Computed values

Calculations on Ce10S19 (P4_2/n) with DFT (r2SCAN) yield an energy above the convex hull of 9 meV per atom, a cohesive energy per atom of 5.43 eV atom⁻¹, a Fermi-level density of states of 0.05 per eV per atom, a band-structure Sommerfeld coefficient γ_band of 3.2 mJ/(mol K²) and a crystallographic density D_x of 5.03 g/cc.
With DFT (r2SCAN), we obtain for Y2Cu3AgGe4 (P-4m2) an energy above the convex hull of 74 meV per atom, a cohesive energy per atom of 4.28 eV atom⁻¹, a Fermi-level density of states of 0.37 per eV per atom, a band-structure Sommerfeld coefficient γ_band of 8.6 mJ/(mol K²) and a crystallographic density D_x of 7.27 g/cc.
Calculations on Hf2FeCu (Fm-3m) with DFT (r2SCAN) yield an energy above the convex hull of 80 meV per atom, a cohesive energy per atom of 5.44 eV atom⁻¹, a Fermi-level density of states of 0.66 per eV per atom, a band-structure Sommerfeld coefficient γ_band of 6.24 mJ/(mol K²), a crystallographic density D_x of 12.17 g/cc and a formation energy E_f calculated with spin–orbit coupling (SOC) of -0.128 eV atom⁻¹.
With DFT (r2SCAN), we obtain for Sc2Ta4Zn3C3 (C2/c) an energy above the convex hull of 39 meV per atom, a cohesive energy per atom of 6.18 eV atom⁻¹, a Fermi-level density of states of 0.40 per eV per atom, a band-structure Sommerfeld coefficient γ_band of 11.4 mJ/(mol K²), a crystallographic density D_x of 9.72 g/cc and a formation energy E_f calculated with spin–orbit coupling (SOC) of -0.583 eV atom⁻¹.
With DFT (r2SCAN), we obtain for Pd6AuZn2 (Fmmm) an energy above the convex hull of 26 meV per atom, a cohesive energy per atom of 3.76 eV atom⁻¹, a Fermi-level density of states of 0.45 per eV per atom, a band-structure Sommerfeld coefficient γ_band of 9.63 mJ/(mol K²), a crystallographic density D_x of 12.01 g/cc and a formation energy E_f calculated with spin–orbit coupling (SOC) of -0.322 eV atom⁻¹.
Calculations on KBaHg4 (Imm2) with DFT (r2SCAN) yield an energy above the convex hull of 7 meV per atom, a cohesive energy per atom of 1.22 eV atom⁻¹, a Fermi-level density of states of 0.66 per eV per atom, a band-structure Sommerfeld coefficient γ_band of 9.36 mJ/(mol K²), a crystallographic density D_x of 8.68 g/cc and a formation energy E_f calculated with spin–orbit coupling (SOC) of -0.467 eV atom⁻¹.
Calculations on MoCrCo2 (Fm-3m) with DFT (r2SCAN) yield an energy above the convex hull of 117 meV per atom, a cohesive energy per atom of 4.53 eV atom⁻¹, a Fermi-level density of states of 0.70 per eV per atom, a band-structure Sommerfeld coefficient γ_band of 6.64 mJ/(mol K²) and a crystallographic density D_x of 8.74 g/cc.
Calculations on Ca3Ag2Sn2P4 (P-3m1) with r2SCAN+rVV10 yield an energy above the convex hull of 67 meV per atom, a cohesive energy per atom of 3.79 eV atom⁻¹, a Fermi-level density of states of 0.11 per eV per atom, a band-structure Sommerfeld coefficient γ_band of 2.8 mJ/(mol K²), a crystallographic density D_x of 4.49 g/cc and a formation energy E_f calculated with spin–orbit coupling (SOC) of -0.690 eV atom⁻¹.
With DFT (r2SCAN), we obtain for ScFeRh2Sb2 (Pmn2_1) an energy above the convex hull of 48 meV per atom, a cohesive energy per atom of 4.77 eV atom⁻¹, a Fermi-level density of states of 0.32 per eV per atom, a band-structure Sommerfeld coefficient γ_band of 4.56 mJ/(mol K²), a crystallographic density D_x of 7.85 g/cc and a formation energy E_f calculated with spin–orbit coupling (SOC) of -0.651 eV atom⁻¹.
With DFT (r2SCAN), we obtain for Au2Zn2Sb (I4/mmm) an energy above the convex hull of 104 meV per atom, a cohesive energy per atom of 2.55 eV atom⁻¹, a Fermi-level density of states of 0.35 per eV per atom, a band-structure Sommerfeld coefficient γ_band of 4.15 mJ/(mol K²), a crystallographic density D_x of 11.42 g/cc and a formation energy E_f calculated with spin–orbit coupling (SOC) of -0.092 eV atom⁻¹.
Calculations on Sc8Co2Al (C2/m) with DFT (r2SCAN) yield an energy above the convex hull of 98 meV per atom, a cohesive energy per atom of 4.23 eV atom⁻¹, a Fermi-level density of states of 0.83 per eV per atom, a band-structure Sommerfeld coefficient γ_band of 21.6 mJ/(mol K²) and a crystallographic density D_x of 3.61 g/cc.
With r2SCAN+rVV10, we obtain for BiCu2Se3 (C2/m) an energy above the convex hull of 100 meV per atom, a cohesive energy per atom of 3.34 eV atom⁻¹, a Fermi-level density of states of 0.68 per eV per atom, a band-structure Sommerfeld coefficient γ_band of 9.60 mJ/(mol K²), a crystallographic density D_x of 6.85 g/cc and a formation energy E_f calculated with spin–orbit coupling (SOC) of -0.152 eV atom⁻¹.
Experimentally, SrCoO3 (Pm-3m) has a Sommerfeld coefficient of 45.7 mJ/(mol K²) (from the heat capacity, on a polycrystal). Experimentally, SrCoO3 (perovskite, Pm-3m) has a density of 5.605 g/cm³ (from unit-cell volume). With r2SCAN+U, we obtain for SrCoO3 (Cmc2_1) an energy above the convex hull of 56 meV per atom, a Fermi-level density of states of 0.10 per eV per atom, a band-structure Sommerfeld coefficient γ_band of 1.15 mJ/(mol K²) and a crystallographic density D_x of 5.66 g/cc.
With DFT (r2SCAN), we obtain for CaCu2Si2 (P4/nmm) an energy above the convex hull of 61 meV per atom, a cohesive energy per atom of 4.21 eV atom⁻¹, a Fermi-level density of states of 0.33 per eV per atom, a band-structure Sommerfeld coefficient γ_band of 3.90 mJ/(mol K²) and a crystallographic density D_x of 4.65 g/cc.
With DFT (r2SCAN), we obtain for Pd3Pt12Ga (P4/mmm) an energy above the convex hull of 8 meV per atom, a cohesive energy per atom of 5.34 eV atom⁻¹, a Fermi-level density of states of 1.34 per eV per atom, a band-structure Sommerfeld coefficient γ_band of 50.7 mJ/(mol K²), a crystallographic density D_x of 18.76 g/cc and a formation energy E_f calculated with spin–orbit coupling (SOC) of -0.127 eV atom⁻¹.
Calculations on Ta4C2N (R-3m) with DFT (r2SCAN) yield an energy above the convex hull of 79 meV per atom, a cohesive energy per atom of 8.22 eV atom⁻¹, a Fermi-level density of states of 0.29 per eV per atom, a band-structure Sommerfeld coefficient γ_band of 4.69 mJ/(mol K²), a crystallographic density D_x of 14.8 g/cc and a formation energy E_f calculated with spin–orbit coupling (SOC) of -0.815 eV atom⁻¹.